| Crystal | Space group | expt. | Method | Result |
|---|---|---|---|---|
| alpha-Sr₂CuB₂O₆ | - | - | r²SCAN | C44 51.2 GPa; C55 24.8 GPa; C66 19.4 GPa; C15 10.0 GPa; C25 9.7 GPa; C35 8.0 GPa |
| Ni₄Y₃B₄C₃ | I4/mmm | - | r²SCAN | C11 299 GPa; C12 115 GPa; C13 125 GPa; C33 284 GPa; C44 75.0 GPa; C66 134 GPa |
| MgSnP₂O₈ | C2/m | - | r²SCAN | C11 156 GPa; C12 71.3 GPa; C13 32.1 GPa; C22 291 GPa; C23 56.2 GPa; C33 130 GPa |
| ZnBa₂SbN | P2₁/m | - | r2SCAN+rVV10 | C46 -0.7 GPa |
| Ni₂Co | Pnma | - | r²SCAN | C11 396 GPa; C12 187 GPa; C13 89.2 GPa; C22 286 GPa; C23 191 GPa; C33 387 GPa |
| C₃₀H₃₄ | P-1 | - | r2SCAN+rVV10 | C11 11.8 GPa; C12 5.0 GPa; C13 9.1 GPa; C22 16.9 GPa; C23 8.5 GPa; C33 19.1 GPa |
| Y₂Sr₂Si₂O | I4/mmm | - | r²SCAN | C11 140 GPa; C12 42.5 GPa; C13 24.9 GPa; C33 96.5 GPa; C44 35.4 GPa; C66 62.4 GPa |
| spinel Fe₂ZnO₄ | - | C11 233.8 GPa (single crystal, 0 K, ultrasound velocity), C12 140.8 GPa (single crystal, ultrasonic), C44 75.9 GPa (single crystal, 0 K, ultrasound velocity) | r2SCAN+U | C11 255 GPa; C12 149 GPa; C44 94.9 GPa |
| C₂₀H₃₀N₂O₆P₂ | P-1 | - | r2SCAN+rVV10 | C44 9.1 GPa; C55 11.1 GPa; C66 4.0 GPa; C14 3.1 GPa; C15 -1.1 GPa; C16 -1.7 GPa |
| NiLa₂Sb₂ | P6₃/mmc | - | r2SCAN+rVV10 | C11 118 GPa; C12 64.5 GPa; C13 53.1 GPa; C33 103 GPa; C44 50.6 GPa |
| Ga₂ZnSe₃S | P1 | - | r²SCAN | C24 2.7 GPa; C25 0.2 GPa; C26 1.8 GPa; C34 2.8 GPa; C35 -3.2 GPa; C36 0.3 GPa |
| VRbO₃ | Pbcm | - | r²SCAN | C44 19.7 GPa; C55 5.1 GPa; C66 24.3 GPa |